Simulation summary

formula  symmetry  functional  E_f [eV per atom]  experimental value
MnVTe2  R-3m, #166  r²SCAN+rVV10  -0.5  -
Na3Sc(BO3)2  P21/c, #14  r2SCAN meta-GGA  -2.7  -
Cs2SnBr5Cl  I4mm, #107  PET-OMat-S (machine-learned potential)  -1.5  -
ZrScBC2  Cmcm  PET-OMAD-S (machine-learned potential)  -0.7  -
Hf3TiN4  P-6m2  DFT (PBEsol)  -1.8  -
alpha-WO3  P4/nmm, #129  r²SCAN+D4  -2.3  WO3 (P21/c): formation enthalpy = -842.9 kJ/mol
Ti3Pt  Pm-3n, #223  DFT (PBEsol)  -0.7  -
Sc3AlN4  R-3m  DFT (PBEsol)  -1.9  -
LiGaSi2N4  Pc  r²SCAN+rVV10  -1.2  -